[r²SCAN] rhombohedral Tl6TeO6 [R-3]: calculated E_gap = 2.13 eV
[LDA] Ca4Pt [Pm-3m]: calculated E_gap = 0.00 eV
[HSE] FeGa2Se4 [I-4]: calculated E_gap = 2.54 eV
[HSE] tetragonal TbAgSe2 [I41md] (remark: 4f levels left out): calculated E_gap = 1.43 eV
[HSE03] Cr2TeO6 [P42/mnm]: calculated E_gap = 2.87 eV
[HSE] rhombohedral ordered Hf0.5Ti0.5F3 [R-3m]: calculated E_gap = 2.59 eV
[HSE] rhombohedral MgIn2HfO6 [R3]: calculated E_gap = 4.23 eV
[WC] monoclinic K4HClBr2 [P2/m]: calculated E_gap = 3.81 eV
[HSE] trigonal UH2I2 [P-3m1]: calculated E_gap = 2.52 eV
[MS-PBEl] GaAl2N3 [P3m1], -2% biaxial strain in the (0001) plane: calculated E_gap = 3.22 eV [lab value: GaAl2N3 (alloy, P63mc): band gap = 4.87 eV (film, optical transmittance and reflectance)]
[HSE] tetragonal Fr2AsIBr4 [I4mm]: calculated E_gap = 3.33 eV
[HSE] monoclinic Sb2SeS2 [C2/m]: calculated E_gap = 1.43 eV [lab value: Sb2SeS2 (alloy, Pnma): band gap = 1.42 eV (film, optical transmission)]
[mBEEF] rhombohedral MnPtS2 [R-3m], AFM, alternating (11-20) planes: calculated E_gap = 0.00 eV
[HSE] N-melilite (Y2Si3O3N4): calculated E_gap = 4.10 eV
[HSE] monoclinic LuAsP4 [P21/m]: calculated E_gap = 0.77 eV
[GW (G₀W₀@HSE06)] tetragonal ordered Hg0.75Cd0.25S [I-42m]: calculated E_gap = 1.05 eV